KCeIn2Br6 (R3) by r2SCAN+U -> depth of the opposite-spin VBM below the overall VBM 0.24 eV, spin splitting between the conduction band edges 0.85 eV
PbHClF2 (P21/m) by r2SCAN shifted to the HSE06 gap + SOC -> refractive index nb at 589 nm 1.93, principal refractive index at 589 nm (axis nearly normal to the ab plane) 1.98, refractive index at 589 nm in a direction 5° from the a axis 2.07
CrGe (Amm2) by r2SCAN meta-GGA (remark: metallic, and in good metals electrons carry most of the heat) -> bulk/shear modulus ratio 1.15, longitudinal speed of sound 5.28 km/s, shear wave velocity 3.35 km/s, Debye sound velocity vD 3.68 km/s, Debye temperature 434 K, amorphous limit of the lattice thermal conductivity 1.0 W/m-K; vs expt.: CrGe (P213): Debye temperature = 480 K (single crystal, calorimetric, T^3 term of the specific heat below 10 K)
Li2TlAsI6 (R-3) by HSE06 hybrid DFT -> calculated minimum vertical band gap 2.690 eV, hole effective mass mh* harmonically averaged over directions 0.533 m_e
B19 MoIr (Pmma), (101) surface, ending in Mo over Ir by r2SCAN meta-GGA -> outward relaxation of surface Mo atoms relative to the slab center -0.25 angstrom
Cd2Zn4S5Te (P3), -3% biaxial strain in the (0001) plane by DFT (PBEsol) -> hole effective mass mh* harmonically averaged over directions 0.347 m_e, strain energy 17.19 meV/atom, average in-plane normal stress (+ tensile, − compressive) -3.983 GPa
RuSi2 (Cmce) by a model fitted to full electron-phonon transport (PBEsol, on bands fitted to HSE06's) -> highest direction-averaged hole power factor (PF), modeled by a fit to full matrix elements 13 μW/(cm K²)
MnPt4Al3 (R-3m) by r2SCAN meta-GGA -> density of electronic states at εF 0.28 per eV per atom
Sc3Ni2Zn (P4/mmm), -2.4% biaxial strain in the (100) plane by DFT (PBEsol) -> softest optical mode frequency at q = 0 (negative if unstable) 91.88 1/cm
Y8C3NSe3 (R-3m) by r2SCAN meta-GGA -> mean atomic volume 20.7 Å³ per atom
YHfTaB6 (P-6m2) by r2SCAN meta-GGA -> density 9.30 g/cc, energy relative to competing phases 53 meV/atom, cohesive energy per atom 7.01 eV per atom, N(EF) 0.09 per eV per atom
Ba2CuReO6 (R-3m) by r2SCAN shifted to the HSE06 gap -> calculated absorption edge offset above Eg 0.03 eV, energy at which direct absorption first reaches 10 per micrometre 1.82 eV, direct absorption coefficient at 589 nm 25 per μm, photovoltaic efficiency limit of a 0.5 μm film from direct optical transitions 28.7 %
Ta4AuSiC2 (P-6m2) by PET-MAD-S 1.6 (machine-learned potential) -> softest optical mode frequency at q = 0 (negative if unstable) 59.67 1/cm
Mg3Rh7P4 (C2/m) by r2SCAN meta-GGA -> modulus of elasticity in shear 57.3 GPa, Young modulus 155 GPa, Poisson's ratio 0.35, density 7.52 g/cc, bulk modulus under hydrostatic loading 175 GPa, universal elastic anisotropy index 0.40
CsNa2Au3Sb2 (R-3m) by r2SCAN + SOC -> spin-orbit-induced spin splitting in the valence band 0.00 meV, linear spin-splitting coefficient for holes 0.00 eV Å, CB spin splitting 0.00 meV, conduction-band spin-splitting coefficient α 0.00 eV Å
Fe3Al2Si3 (P-1), substitutional Sb on the Si site, site 2i at 0.46 0.59 0.65, in the growth that favours it most by r2SCAN with HSE06 band edges -> defect formation energy at mid-gap 1.93 eV